Computed values

CuGaO8W2 (space group P2) | DFT-PBEsol | lowest zone-center optical phonon frequency (negative if imaginary) 99.10 cm⁻¹
MoP3TaW (space group P3m1) | SevenNet-0 (machine-learned potential) | lowest zone-center optical phonon frequency (negative if imaginary) 82.10 cm⁻¹
CuLi3 (space group Pm-3m) | DFT-PBE | lowest zone-center optical phonon frequency (negative if imaginary) 187.4 cm⁻¹
CHfMoN (space group P3m1) | PET-OMAD-S (machine-learned potential) | lowest zone-center optical phonon frequency (negative if imaginary) 146.9 cm⁻¹
SeZn, -2% biaxial strain in the (111) plane | DFT-PBE | lowest zone-center optical phonon frequency (negative if imaginary) 201.2 cm⁻¹
ScInN2 (space group P-4m2) | DFT-PBEsol | lowest zone-center optical phonon frequency (negative if imaginary) 159.7 cm⁻¹ | ε∞ (isotropic average) 6.874 | directionally averaged long-wavelength refractive index 2.622
AlB2-type B2Nb, -1% uniaxial strain along [11-20] | DFT-PBEsol | lowest zone-center optical phonon frequency (negative if imaginary) 427.9 cm⁻¹ | electron-phonon interaction constant lambda 0.681 | electron MFP at 300 K 7.712 nm [expt.: unstrained B2Nb (P6/mmm): electron–phonon coupling constant 0.36 (polycrystal, by McMillan's formula, McMillan formula from calorimetric Tc and Debye temperature)]
GaN3ScY (space group P3m1) | DFT-PBE | lowest zone-center optical phonon frequency (negative if imaginary) 100.7 cm⁻¹
C2SiZr (space group P3m1) | DFT (LDA) | lowest zone-center optical phonon frequency (negative if imaginary) 171.3 cm⁻¹
HfIr2 (space group Fd-3m) | PET-OMat-S (machine-learned potential) | lowest zone-center optical phonon frequency (negative if imaginary) -93.44 cm⁻¹
Li2MgPb (space group Fm-3m) | DFT-PBEsol | lowest zone-center optical phonon frequency (negative if imaginary) 132.1 cm⁻¹
Ca2N (space group R-3m) | revPBE | lowest zone-center optical phonon frequency (negative if imaginary) 166.6 cm⁻¹